First-principles data

[harmonic phonons (r2SCAN+U, with PBEsol+U's Born charges)] monoclinic NiLiO2 (C2/m, #12): high-to-low edge ratio of the lowest vibrational band gap in r2SCAN with a Hubbard U correction (1 if no gap exists) = 1, zero-point energy (r2SCAN+U) = 71.2 meV/atom, phonon entropy at 298 K calculated with r²SCAN+U = 60.4 J/(mol K), vibrational heat capacity C_v at 298 K from r2SCAN+U harmonic phonons = 74.8 J/(mol K)
[r2SCAN+U, harmonic] orthorhombic TiAlO3 (Pnma, #62): high-to-low edge ratio of the lowest vibrational band gap in r2SCAN with a Hubbard U correction (1 if no gap exists) = 1, zero-point energy (r2SCAN+U) = 80.4 meV/atom, phonon entropy at 298 K calculated with r²SCAN+U = 69.5 J/(mol K)
[harmonic phonons (r2SCAN+U, with PBE+U's Born charges)] orthorhombic VInF6 (Imma, #74): high-to-low edge ratio of the lowest vibrational band gap in r2SCAN with a Hubbard U correction (1 if no gap exists) = 1, zero-point energy (r2SCAN+U) = 52.2 meV/atom, phonon entropy at 298 K calculated with r²SCAN+U = 198.4 J/(mol K), vibrational heat capacity C_v at 298 K from r2SCAN+U harmonic phonons = 167.2 J/(mol K)
[harmonic phonons (r2SCAN+U, with PBEsol+U's Born charges)] rhombohedral TiCoO3 (R-3, #148): high-to-low edge ratio of the lowest vibrational band gap in r2SCAN with a Hubbard U correction (1 if no gap exists) = 1, zero-point energy (r2SCAN+U) = 68.5 meV/atom, phonon entropy at 298 K calculated with r²SCAN+U = 86.0 J/(mol K), vibrational heat capacity C_v at 298 K from r2SCAN+U harmonic phonons = 94.5 J/(mol K); vs observed: standard entropy = 94.4 J/(mol K) (polycrystal, 298.15 K, heat-pulse calorimetry), heat capacity = 107.77 J/(mol K) (298 K)
[harmonic phonons (r2SCAN+U, with PBEsol+U's Born charges)] rutile MnF2 (P42/mnm): high-to-low edge ratio of the lowest vibrational band gap in r2SCAN with a Hubbard U correction (1 if no gap exists) = 1, zero-point energy (r2SCAN+U) = 44.6 meV/atom, phonon entropy at 298 K calculated with r²SCAN+U = 79.2 J/(mol K), vibrational heat capacity C_v at 298 K from r2SCAN+U harmonic phonons = 65.7 J/(mol K); vs observed: standard entropy = 22.05 cal/(mol K) (rutile, 298 K), heat capacity = 16.24 cal/(mol K) (298 K)
[harmonic phonons (r2SCAN+U, with PBE+U's Born charges)] rutile NiF2 (P42/mnm): high-to-low edge ratio of the lowest vibrational band gap in r2SCAN with a Hubbard U correction (1 if no gap exists) = 1, zero-point energy (r2SCAN+U) = 54.2 meV/atom, phonon entropy at 298 K calculated with r²SCAN+U = 64.5 J/(mol K), vibrational heat capacity C_v at 298 K from r2SCAN+U harmonic phonons = 62.4 J/(mol K); vs observed: standard entropy = 73.6 J/(mol K) (298 K), heat capacity = 63.9 J/(mol K)
[harmonic phonons (r2SCAN+U, with PBE+U's Born charges)] rhombohedral MnCoF6 (R-3, #148): high-to-low edge ratio of the lowest vibrational band gap in r2SCAN with a Hubbard U correction (1 if no gap exists) = 1.26, zero-point energy (r2SCAN+U) = 59.0 meV/atom, phonon entropy at 298 K calculated with r²SCAN+U = 170.4 J/(mol K), vibrational heat capacity C_v at 298 K from r2SCAN+U harmonic phonons = 160.8 J/(mol K)
[harmonic phonons (r2SCAN+U+rVV10, with PBE+U's Born charges)] SrCrCl4 (I4/mcm): high-to-low edge ratio of the lowest vibrational band gap in r2SCAN with a Hubbard U correction (1 if no gap exists) = 1.05, zero-point energy (r2SCAN+U) = 29.8 meV/atom, phonon entropy at 298 K calculated with r²SCAN+U = 216.6 J/(mol K), vibrational heat capacity C_v at 298 K from r2SCAN+U harmonic phonons = 141.0 J/(mol K)